* Ga₄S₇Sn (space group Pc, #7), substitutional Mg on the Ga site (Mg_Ga), under growth conditions most conducive to the defect, on the 2a site at (0.5, 0.07, 0.0): r2SCAN with HSE06 band edges charge-state +1 formation energy (E_F at the VB maximum) 0.88 eV, charge-state 0 formation energy (E_F at the VB maximum) 1.22 eV, charge-state -1 formation energy (E_F at the VB maximum) 2.03 eV
* N₄Sr₃U (space group Fmm2, #42): Boltzmann equation in r2SCAN coherence fraction κ_C/(κ_P + κ_C) at 300 K from r2SCAN BTE calculations 5.52 %, κ_L anisotropy (max/min) at 300 K from the r²SCAN phonon BTE 1.60, lattice thermal conductivity along the least conductive direction at 300 K (BTE, r2SCAN) 4.07 W/(m K), mean relative phonon linewidth at 300 K (BTE, r2SCAN) 3.19 %, average lattice thermal conductivity at 300 K (r2SCAN) 5.17 W/(m K)
* S₂Te₃Y₆Zn (space group C2/m, #12): HSE theoretical E_gap 0.0 eV
* CdSiP₂ (cadmium silicon diphosphide) (space group I4̄2d, #122): GW (G₀W₀@r2SCAN) theoretical E_gap 2.2 eV; vs observed: band gap = 2.2 eV (chalcopyrite, 298 K)
* cubic spinel zinc indate: HSEsol formation enthalpy -1.6 eV/atom
* Cl₆HfHgTl₂ (space group R3, #146): r2SCAN+rVV10 EFG asymmetry parameter η at the Hf site 0.00
* NaBrO4·H2O (space group C2/c): r²SCAN principal EFG component V_zz at the Br site -1.27 ×10²¹ V/m², EFG asymmetry parameter η at the Br site 0.29, magnitude of the Br quadrupole coupling constant 9.47 MHz, frequency of the uppermost Br NQR line 4.80 MHz
* AcBrFI (space group R3m, #160): TASK (remark: doubtful) hole effective mass (harmonic mean over directions) 1.145 m_0
* BiTeCl (bismuth tellurium chloride) (space group P6₃mc, #186): PBE0 formation enthalpy -0.6 eV/atom; vs observed: formation enthalpy = -165 kJ/mol (at 298 K, from vapour pressures)
* Bi₂Hf₆V (space group P6̄2m, #189): r²SCAN formation enthalpy -0.2 eV/atom
* Ga₄Sn₂Sr (space group C2/c, #15): r²SCAN average Bader volume of Sr 19.4 Å3, average Bader volume of Ga 22.2 Å3, average Bader volume of Sn 27.4 Å3
* Al₃Au₆La₂ (space group R3̄c, #167): r²SCAN n(La 5d) per atom summed over filled states 2.2, lanthanum 5d band centre (filled states only, Fermi level at zero) -2.76 eV, n(La 4f) per atom summed over filled states 0.2, lanthanum 4f band centre (filled states only, Fermi level at zero) -2.43 eV, n(Au 5d) per atom summed over filled states 9.6, gold 5d band centre (filled states only, Fermi level at zero) -5.12 eV